FeCoPt (I4mm) was studied in r2SCAN meta-GGA, where its magnitude of the Fe spin magnetic moment with spin-orbit coupling equals 3.16 μ_B, its magnitude of the Co spin magnetic moment with spin-orbit coupling equals 2.03 μ_B, its magnitude of the Pt spin magnetic moment with spin-orbit coupling equals 0.41 μ_B and its net μ$_{spin}$ (SOC) equals 5.43 μB per formula unit.
Y2TiPd6 (P6/mmm) was studied in mBEEF, where its spin polarization P close to the Fermi level equals 23.31 %.
Within r2SCAN meta-GGA, the (11-20) surface of CoGa2Al6 (P-62m) (no spin) is found to have a specific surface energy of 1.2 J/m².
A lithium dopant on a zinc site in cubic ZnIn$_2$S$_4$ was studied in r2SCAN with HSE06 band edges, where its transition level ε(3+/-) measured from the VBM equals 0.52 eV and its transition level ε(3+/-) measured down from the CBM equals 1.84 eV.
Within PET-OMat-S (machine-learned potential), La$_2$Ag$_3$Zn (Cm) is found to have a lowest zone-center optical phonon frequency (negative if imaginary) of 37.86 cm-1.
Cs$_3$ZnF$_5$ (I4/mcm) was studied in r2SCAN meta-GGA, where its distance to the convex hull equals 16 meV per atom, its cohesive energy equals 3.71 eV/atom and its density equals 4.64 g/cm^3.
MoTe$_2$ (P-3m1) was studied in r2SCAN+rVV10, harmonic, where its lowest Γ-point optical phonon frequency (r2SCAN, negative if imaginary) equals 20 cm-1, its highest Γ-point phonon frequency without LO-TO splitting (r2SCAN) equals 292 cm-1, its lowest cell-doubling phonon frequency (r2SCAN, negative if imaginary) equals -191 cm-1, its ω of the most imaginary phonon mode (vdW-corrected r2SCAN, negative, 0 if absent) equals -191 cm-1 and its r²SCAN maximum phonon frequency ω$_{max}$ equals 292 cm-1. In experiments on MoTe2 (P63/mmc), the highest zone-centre phonon is 290 cm⁻¹ (micro-Raman).
Within r2SCAN+rVV10, NiIrSe$_4$ (P2/m) is found to have a volume-specific absorption cross-section σ$_{abs}$/V of a small sphere in H₂O (400–700 nm) of 19 μm²/μm³ and a volume-specific absorption cross-section σ$_{abs}$/V of a small sphere in H₂O (700–1350 nm) of 4.7 μm²/μm³.
KNa$_4$I$_5$ (R-3m) was studied in r2SCAN meta-GGA, where its m$_e$* equals 0.30 m_e.
Within r2SCAN+rVV10, PaOCl (C2/m) is found to have a distance to the convex hull of 34 meV per atom, a cohesive energy of 6.56 eV/atom, a density of 7.58 g/cm^3 and a heat of formation with spin-orbit effects included of -2.877 eV/atom.
C$_{12}$H$_8$Cl$_2$CoN$_4$S$_2$ (P-1) was studied in r2SCAN+rVV10, where its C$_{45}$ equals 3.4 GPa, its C$_{46}$ equals -0.8 GPa and its C$_{56}$ equals 0.1 GPa.
Sr$_2$ZnCoO$_2$Se$_2$ (P3m1) (temp. 300 K) was studied in r2SCAN meta-GGA, where its a-axis lattice thermal conductivity of a single 100 nm grain equals 4.9 W/m-K, its lattice thermal conductivity along the b axis within a single 100 nm grain equals 4.9 W/m-K and its lattice thermal conductivity κ$_L$ of an individual 100 nm crystallite along the c axis equals 2.1 W/m-K.
The sulfur–vacancy complex (S$_{O}$–V$_{O}$) in β-Ga$_2$O$_3$ was studied in HSE06 hybrid DFT (remark: shallow levels aren't counted), where its lowest stable q equals 0 e.
LaYSe$_3$ (Fdd2) was studied in PET-OMAD-S (machine-learned potential), where its heat of formation equals -1.8 eV/atom.
Electrons in Na2S4O6·2H2O (C2) was studied in HSE06 + SOC, where its Seebeck coefficient (1e+18 cm⁻³ doping, 600 K) equals -717 uV/K, its Seebeck coefficient (1e+19 cm⁻³ doping, 600 K) equals -518 uV/K, its Seebeck coefficient (1e+20 cm⁻³ doping, 600 K) equals -319 uV/K and its Seebeck coefficient (1e+21 cm⁻³ doping, 600 K) equals -106 uV/K.
Within r2SCAN meta-GGA, TaVMo$_{14}$ (Cmmm) is found to have a DOS at the Fermi level (SOC included) of 0.48 per eV per atom.